Computed values

We ran MACE-MPA-0 (machine-learned potential) on D019 Fe₃Sn (biaxially strained by -2.4% in the (0001) plane) and found that its lowest Γ-point phonon frequency excluding acoustic modes (imaginary reported as negative) is 74.35 cm⁻¹.

When SrSeS2 in C2/c is calculated with r2SCAN+rVV10 shifted to the HSE06 gap, the refractive index n for 589 nm light polarised at 41° to the c axis is 2.06, the real part of the refractive index at 589 nm with the electric field 11° off the a axis is 2.94 and the n (E ∥ b, λ = 589 nm) is 2.99.

We ran PBEsol on ZnHg3Se2Te2 in Cmm2 and found that its E_f is -0.25 eV/atom.

Measurements on CsSnCl3 (Pm-3m) find a volume of 33.35 Å³/atom (diffraction). When cubic cesium trichlorostannate in Pm-3m, #221 is calculated with BLYP, the V/N is 38.0 Å^3/atom.

When KEuCu₂F₈ in I422, #97 is calculated with r2SCAN shifted to the HSE06 gap, the ordinary refractive index at 589 nm is 1.55 and the real part of the refractive index for E ∥ c at 589 nm is 1.59.

When a CaAsO₃(001) slab in P-1, #2 (terminated by O (out of AsO₂) over AsO (out of AsO₂) and As) is calculated with r2SCAN, the γ_surf is 0.67 J/m2.

In the lab, BeS (F-43m) shows a band gap of 5.5 eV. We ran HSE06+D3(BJ) on beryllium sulphide in P4/nmm, #129 and found that its theoretical band-gap energy is 4.20 eV.

We ran M06-SX on La₂As₄O₈BrCl in I4/mmm, #139 (constrained to the La₂Sb₄O₈BrCl lattice) and found that its theoretical minimum vertical band gap is 1.470 eV.

We ran r2SCAN+rVV10 on C₁₇H₂₆N₂O₉ in P1, #1 and found that its a-axis hole mass mh,a is 3.5 m₀.

We ran r2SCAN on Sr4PtAu in P4/mmm and found that its modulus of rigidity is 8.5 GPa, its Young's modulus of elasticity is 23.3 GPa, its Poisson's ratio (μ) is 0.37, its D_calc is 5.87 g/cm³, its bulk modulus (K) is 31.0 GPa and its universal anisotropy factor AU is 9.5.

We ran HSE06 on Rb₁₂BaY₁₃SbS₂₅ in R3, #146 and found that its theoretical band-gap energy (incl. SOC) is 1.80 eV.

When Sr₅As₄ in Cmce, #64 is calculated with r2SCAN+rVV10, the ΔE(VB1–VB2) is 0.27 eV.

When CaMnF₆ in R-3, #148 is calculated with r2SCAN+U shifted to the HSE06 gap, the direct absorption edge (α = 1 μm⁻¹) is 5.65 eV, the theoretical onset–gap separation (E_onset − E_gap) is 0.10 eV, the direct absorption edge (α = 10 μm⁻¹) is 6.45 eV, the linear absorption coefficient (direct transitions, 589 nm) is 0.00 per μm and the η_max of an ideal 0.5 μm thick solar cell (direct transitions only) is 0.0 %.

When NiCuSi2 in Immm is calculated with r2SCAN, the D_calc is 5.89 g/cm³, the decomposition energy ΔEd (compound minus competing phases) is 27 meV/atom, the cohesive energy per atom is 4.73 eV/atom and the density of states at the Fermi level is 0.23 per eV per atom.

When FeNi₄Pt₃ in Immm, #71 is calculated with r2SCAN, the B0 is 227 GPa.

When electrons in Ba3SrCa2Te6 in C2/m is calculated with r2SCAN+SOC, the 600 K Seebeck coefficient when doped to 1e+18 carriers per cubic centimeter is -578 μV K⁻¹, the 600 K Seebeck coefficient when doped to 1e+19 carriers per cubic centimeter is -380 μV K⁻¹, the 600 K Seebeck coefficient when doped to 1e+20 carriers per cubic centimeter is -192 μV K⁻¹ and the 600 K Seebeck coefficient when doped to 1e+21 carriers per cubic centimeter is -57 μV K⁻¹.